Computed values

r2SCAN predicts that Ca6Al2N in I4/mmm has a plasma frequency of 3.42 eV, a rms Fermi velocity of 4.22 ×10⁵ m/s, a resistivity times mean free path of 20.3 ×10⁻¹⁶ Ω m², a lowest plasma frequency of 3.16 eV, a highest plasma frequency of 3.54 eV and a resistivity times mean free path along best axis of 18.6 ×10⁻¹⁶ Ω m².

r²SCANh predicts that inverse spinel SnZn2O4 in Imma has an electronic permittivity of 3.84, a lowest optical vibration at Γ of 79 cm⁻¹ and a highest vibration at Γ, with the longitudinal shift of 685 cm⁻¹. Measurements on SnZn2O4 (Fd-3m) find an electronic permittivity of 4.13 (film, optical reflectance).

r2SCAN predicts that BaMg2Si2O7 in C2/c (at 300 K) has a frequency below which heat is carried in 100 nm grains (90%) of 362 cm-1.

HSE06 predicts that the AlSb(110) [F-43m]/InAs(110) [F-43m] heterojunction, lattice match 2 (remark: this method missed its lab check) has a valence offset (film less substrate) of 0.27 eV and a conduction offset (film less substrate) of 1.54 eV. Experiment gives the interface of AlSb with InAs a valence band offset of 0.18 eV (AlSb's edge is the higher, (001) face) and a conduction band offset of 1.35 eV (in size).

r2SCAN gives CuMg14AlO16 in Pmmm (remark: without LO-TO splitting) a top optical phonon of 686 cm⁻¹.

a dielectric-dependent hybrid + SOC gives the AgSb0.75Nb0.25O3–LaSc0.25Al0.75O3 heterointerface, (001) orientation, at the in-plane lattice constant of SrTiO3 (remark: this method failed a lab check: barrier for electrons) an electron barrier from the first layer into the second of 3.485 eV.

HSE06 + SOC gives electrons in SrAu2O4 in I41/a a Seebeck coefficient at 300 K (doping 1e+18 per cm³) of -650 μV/K, a Seebeck coefficient at 300 K (doping 1e+19 per cm³) of -452 μV/K, a Seebeck coefficient at 300 K (doping 1e+20 per cm³) of -256 μV/K and a Seebeck coefficient at 300 K (doping 1e+21 per cm³) of -86 μV/K.

r2SCAN gives Sc8P3NSe3 in R-3m a unscreened plasma energy of free electrons of 2.70 eV, a least unscreened plasma energy over polarisations of 2.13 eV, a lowest plasmon of 17.64 eV, a sunlight absorbed by an opaque piece of 59 %, a daylight through a 10 nm film of 55 % and a width of hyperbolic range of 0.00 eV.

r2SCAN gives Pr2VO8As in I-4m2 a bulk modulus of 124 GPa.

r²SCAN+rVV10 predicts that amorphous La59Ti28Al8Hf5 oxide (remark: a learned potential made the glass) has an electronic dielectric constant of 4.37 and a static dielectric constant of 23.8.

r²SCAN+rVV10 with HSE06 band edges gives the Cu2ZnSiS4(010) [Pmn2_1]/GeTe(111) [Fm-3m] heterojunction a valence offset (film less substrate) of -1.31 eV and a conduction offset (film less substrate) of 1.11 eV.

r2SCAN predicts that zircon-type ScVO4 in I41/amd has a Fröhlich coupling α of the electrons of 2.33, a binding of the electrons' large polaron of 174.3 meV, a mass of the electrons' large polaron of 1.798 mₑ, a Fröhlich coupling α of the holes of 4.37, a binding of the holes' large polaron of 334.8 meV and a mass of the holes' large polaron of 12.508 mₑ.

r2SCAN predicts that W3TeO12 in P1 has a bulk modulus of 64 GPa.

HSE06 gives CrB-type YSi in Cmcm a computed band gap of 0.00 eV. In experiments on it, the band gap is 0 eV (metallic, no gap).

EAM (force field) predicts that AlCu2Ti in P6_3/mmc has an elastic constant C44 of 18.60 GPa, a Poisson's ratio (Hill average) of 0.388, a longitudinal speed of sound in a polycrystal of 4.364 km/s, a transverse speed of sound in a polycrystal of 1.869 km/s and an elastic Debye temperature of 252.3 K.

a fit to the RPA's screening (on r²SCAN's bands) predicts that Ti2Al2GeO9 in C2/c has an inverse range of the screening of 1.45 Å⁻¹.

r2SCAN predicts that Ti6O in P-31m has an interband ε2 (3 eV) of 15 and an interband ε2 (5 eV) of 6.0.

r²SCAN+U predicts that Ni2ScTaO6 in R3 (at 300 K) has a frequency below which heat is carried in 100 nm grains (50%) of 82 cm-1 and a frequency below which heat is carried in 100 nm grains (90%) of 201 cm-1.

MS-PBEl predicts that MgZn2Rh4Ti in P4/mmm has a density of states within about 0.2 eV of the Fermi level of 0.358 states/eV per atom.

r2SCAN predicts that ZnVGd2As2O2 in P-4m2 has a magnetisation of 0.25 T and a spin polarisation at Fermi level of 77 %.

HSE06 fit to orders predicts that Mn7Ti4O18 in P3 (transition: either) has a Curie-Weiss temperature by the fit to orders in HSE06 of -506 K.

r2SCAN gives CaMnPdAs2 in I-4m2 an interband ε2 (0.5 eV) of 16, an interband ε2 (0.75 eV) of 17, an interband ε2 (1 eV) of 26, an interband ε2 (1.25 eV) of 22, an interband ε2 (1.5 eV) of 18 and an interband ε2 (2 eV) of 11.

HSE06 predicts that TiCrO3 in P1 has a sizes of the largest moments within atomic spheres (Cr) of 2.45 μB and a sizes of the largest moments within atomic spheres (Ti) of 0.65 μB.

r2SCAN predicts that δ-TaNO (remark: without LO-TO splitting) has a top optical phonon of 797 cm⁻¹. Measurements on TaNO (P21/c) find a highest zone-centre phonon of 835 cm⁻¹ (powder, Raman at ambient conditions).

r2SCAN predicts that orthorhombic SnLi4S4 has a strongest infrared line of 365 cm-1, a strongest infrared line's intensity of 454 km/mol, a total infrared intensity of 3455 km/mol and a highest polar longitudinal frequency of 475 cm-1.

HSE06 predicts that Ge2SiS6 in Ibam has a computed band gap of 2.73 eV.

r2SCAN predicts that Co5Mo in P-62m has a field gradient Vzz (Mo) of 2.78 ×10²¹ V/m², a field gradient's asymmetry (Mo) of 0.00, a quadrupole coupling size (Mo) of 1.48 MHz and a highest NQR line (Mo) of 0.444 MHz.

r2SCAN predicts that ZrRu4Si2 in Pnma has a volume of 14.3 Å³ per atom.

Stillinger-Weber (force field) gives Zn4SSeTe2 in I-42m a bulk modulus of 82 GPa.

r2SCAN gives Sr3MgPtO6 in R-3c a vibrational free energy (50 K) of 57 meV/atom, a vibrational free energy (100 K) of 55 meV/atom, a vibrational free energy (200 K) of 44 meV/atom, a vibrational free energy (298 K) of 25 meV/atom, a vibrational free energy (600 K) of -70 meV/atom and a vibrational free energy (1000 K) of -254 meV/atom.

r2SCAN gives the (111) face of β-Lu2Si2O7 a surface energy of 1.39 J/m².

r2SCAN predicts that ZnMgSc in P-62m has an interband ε2 (0.5 eV) of 81, an interband ε2 (0.75 eV) of 47, an interband ε2 (1 eV) of 43, an interband ε2 (1.25 eV) of 37, an interband ε2 (1.5 eV) of 28 and an interband ε2 (2 eV) of 14.